Simulation summary

According to AM05, Y5AgIn4 (P4/mmm) has an electronic density of states near the Fermi level (within about 0.2 eV) of 0.742 states/eV per atom.

According to MACE-MPA-0 (machine-learned potential), HfTaNbC<sub>2</sub> (Imm2) has a heat of formation of -0.71 eV atom⁻¹.

At the r²SCAN level, ThRu<sub>3</sub>B<sub>2</sub> (P6/mmm) shows an absolute value of the nuclear quadrupole coupling constant of ruthenium of 81.8 MHz, a highest-frequency Ru NQR line of 24.3 MHz, a V<sub>zz</sub> at the B nucleus of -0.15 ×10²¹ V/m², a (V<sub>xx</sub> − V<sub>yy</sub>)/V<sub>zz</sub> at the B site of 0.00, an absolute value of the nuclear quadrupole coupling constant of boron of 0.150 MHz and a highest-frequency B NQR line of 0.075 MHz.

At the r²SCAN level, Ag<sub>6</sub>V<sub>2</sub>O<sub>5</sub>(AsO<sub>4</sub>)<sub>2</sub> (C2/c) shows a Pugh's ratio B/G of 4.55, a P-wave velocity V<sub>P</sub> of 4.15 km/s, a S-wave velocity V<sub>S</sub> of 1.71 km/s, an average speed of sound of 1.93 km/s, a T<sub>D</sub> of 244 K and a κ<sub>L</sub>,min of 0.75 W/m·K.

According to r2SCAN+rVV10 and r2SCAN, W3MoTe4Se4 (P3m1) has an α<sub>h</sub> of 0.059, an E<sub>b</sub> (hole polaron) of 1.7 meV and an effective mass of the hole polaron of 0.83 m_e.

According to r2SCAN+rVV10 with HSE06 band edges, an Ag(100)/Ba<sub>2</sub>BiSbO<sub>6</sub>(11-20) Schottky contact (remark: this method failed a lab check: a barrier's change between two metals on one substrate) has a Schottky barrier height for electrons of 1.38 eV and a Schottky barrier height for holes of 1.32 eV.

At the r²SCAN level, Ba<sub>2</sub>Pd<sub>5</sub>Si<sub>4</sub> (Cmce) shows a V<sub>zz</sub> at the Ba nucleus of 13.7 ×10²¹ V/m², a (V<sub>xx</sub> − V<sub>yy</sub>)/V<sub>zz</sub> at the Ba site of 0.96, an absolute value of the nuclear quadrupole coupling constant of barium of 78.2 MHz, a highest-frequency Ba NQR line of 44.7 MHz, a V<sub>zz</sub> at the Si nucleus of 2.77 ×10²¹ V/m² and a (V<sub>xx</sub> − V<sub>yy</sub>)/V<sub>zz</sub> at the Si site of 0.43.

According to r²SCAN, Mg<sub>4</sub>InGa (C2/m) has a bulk modulus B of 47 GPa.

According to r²SCAN, InAl<sub>5</sub>N<sub>6</sub> (P31m) has a highest Γ-point phonon frequency of the simulation cell of 775.0 1/cm.

According to r²SCAN, Ti<sub>3</sub>Ni<sub>4</sub>Bi<sub>4</sub> (I-42m) has a Fröhlich coupling constant α for electrons of 0.203, an electron polaron binding energy of 6.3 meV, an electron-polaron mass m<sub>pol</sub> of 1.2 m_e, an α<sub>h</sub> of 0.183, an E<sub>b</sub> (hole polaron) of 5.7 meV and an effective mass of the hole polaron of 0.90 m_e.

At the r2SCAN+U level, WOF3 (P212121) shows a separation of the two highest valence bands in the VBM spin channel of 0.00 eV.

At the r2SCAN+rVV10 level, Li<sub>2</sub>YScTe<sub>4</sub> (P2/m) shows a number of electrons in occupied 4d states per Y atom of 1.9, a number of electrons in occupied 3d states per Sc atom of 1.6, a band center ε_3d − E<sub>VBM</sub> of occupied Sc states of -2.19 eV, a number of electrons in occupied 5s states per Te atom of 1.7, a band center ε_5s − E<sub>VBM</sub> of occupied Te states of -10.60 eV and a number of electrons in occupied 5p states per Te atom of 4.8.

According to r2SCAN+U, AlCrV2O6 (R3) has a nearest-neighbour Al–O distance of 1.86 angstrom, a nearest-neighbour Cr–O distance of 1.96 angstrom and a nearest-neighbour V–O distance of 1.97 angstrom.

According to r²SCAN, 2H-LiTaSe2 (P63/mmc) has an energy above the ground-state hull of 0.0 meV atom⁻¹, a cohesive energy per atom of 4.80 eV atom⁻¹, a volumetric mass density of 7.97 g/cc and a DFT+SOC formation energy of -1.142 eV atom⁻¹.

According to r²SCAN, TiNbAs2 (P-3m1) has a V<sub>zz</sub> at the Ti nucleus of -3.21 ×10²¹ V/m², a (V<sub>xx</sub> − V<sub>yy</sub>)/V<sub>zz</sub> at the Ti site of 0.00, an absolute value of the nuclear quadrupole coupling constant of titanium of 19.2 MHz, a highest-frequency Ti NQR line of 4.10 MHz, a V<sub>zz</sub> at the Nb nucleus of -7.67 ×10²¹ V/m² and a (V<sub>xx</sub> − V<sub>yy</sub>)/V<sub>zz</sub> at the Nb site of 0.00.

At the r²SCAN level, SrNi2Ge (P63/mmc) shows a mean formation energy of a set of vacancies of 1.15 eV.

At the r2SCAN+rVV10 level, a (110) slab of SrTe (I-43m) (remark: perhaps lowered by a distortion) shows a surface energy σ of 0.49 J/m^2.

At the HSE level, Na2CuSnSe4 (I-4, no. 82) shows a computed band gap of 0.96 eV.

According to r²SCAN, La2Cu3Si3 (Amm2) has an optical reflectivity R at 450 nm of 45 %, an optical reflectivity R at 550 nm of 46 %, an optical reflectivity R at 633 nm of 46 % and an optical reflectivity R at 650 nm of 46 %.

According to rMS-RPBEl, a neutral V<sub>S</sub> center (next to 1 Ag, 1 Y and 2 Zr) in YAgZrS<sub>4</sub> (Imma) (28-atom supercell, referenced to the pure elements) (remark: doubtful: it includes the strain energy of another functional's geometry) has a defect formation enthalpy ΔH<sub>f</sub> of 2.85 eV.

At the PBEsol on HSE06 bands with spin–orbit coupling level, GaAl<sub>3</sub>N<sub>4</sub> (R3m) shows a basal-plane hole mobility at 300 K of 44.27 cm² V⁻¹ s⁻¹, an out-of-plane (c-axis) hole mobility at 300 K of 0.161 cm² V⁻¹ s⁻¹, an average hole drift mobility in the plane of strain at 300 K of 44.27 cm² V⁻¹ s⁻¹ and a mobility of holes along the normal to the strained plane at T = 300 K of 0.161 cm² V⁻¹ s⁻¹.

At the r2SCAN+rVV10 level, RbTlOsCl6 (C2) shows a V<sub>zz</sub> at the Tl nucleus of 6.46 ×10²¹ V/m² and a (V<sub>xx</sub> − V<sub>yy</sub>)/V<sub>zz</sub> at the Tl site of 0.48.

According to HSE, SrZn<sub>2</sub>GaSn (Imm2) has a lowest optical phonon frequency at Γ (imaginary shown as negative) of 58.62 1/cm.

At the r²SCAN level, Li<sub>2</sub>O<sub>2</sub> (P-62m) (T = 300 K) shows a lattice contribution to the thermal conductivity along a within one grain of size 100 nm of 5.9 W/m·K, a b-axis lattice thermal conductivity of a single 100 nm grain of 5.9 W/m·K and a lattice contribution to the thermal conductivity along c within one grain of size 100 nm of 9.5 W/m·K.

At the r²SCAN level, Ag5S2F (Cm) shows an average Bader volume of Ag of 17.9 Å³, an average Bader volume of S of 20.3 Å³ and an average Bader volume of F of 12.6 Å³.

According to r2SCAN with spin–orbit coupling, Pb3MgTa2O9 (P-3m1) has a r2SCAN band gap with spin-orbit coupling of 2.76 eV.

According to HSE, La<sub>4</sub>Ga<sub>2</sub>O<sub>9</sub> (P2<sub>1</sub>/c) has a minimum vertical separation between the two lowest conduction bands near the CBM (HSE06, up to 5 eV) of 0.83 eV.

According to r²SCAN, LaP<sub>5</sub> (P2<sub>1</sub>/m) has an energy above the ground-state hull of 0.0 meV atom⁻¹, a cohesive energy per atom of 4.17 eV atom⁻¹ and a volumetric mass density of 3.71 g/cc.

According to GGA-PBEsol, SrPbS<sub>2</sub>O<sub>8</sub> (P-3m1) has a C<sub>13</sub> of 41.76 GPa, a C<sub>33</sub> of 89.50 GPa, a C<sub>44</sub> of 24.18 GPa, a ν<sub>H</sub> of 0.370, a longitudinal wave velocity of the polycrystalline aggregate of 4.311 km/s and a speed of sound (shear waves, polycrystal) of 1.958 km/s.

At the r2SCAN with spin–orbit coupling level, In<sub>2</sub>Sn<sub>3</sub>F<sub>8</sub> (C2/c) shows a valence-band spin-splitting energy of 0.00 meV, a valence-band spin-splitting constant of 0.00 eV Å, a spin splitting Δ<sub>CB</sub> of 0.00 meV and a k-linear conduction-band spin-splitting coefficient of 0.00 eV Å.

At the r²SCAN level, Ca<sub>4</sub>Pd<sub>4</sub>Sn<sub>3</sub> (C2/c) shows a density of states at the Fermi level with spin-orbit coupling of 0.37 per eV per atom.

At the HSE level, CuGeO<sub>3</sub> (P-1) shows a computed smallest valence-to-conduction band separation at the same k-point of 3.94 eV. When CuGeO3 (dehydrated dioptase type, R-3) is measured, the band gap is 3.47 eV (powder, 300 K, UV-VIS reflectance).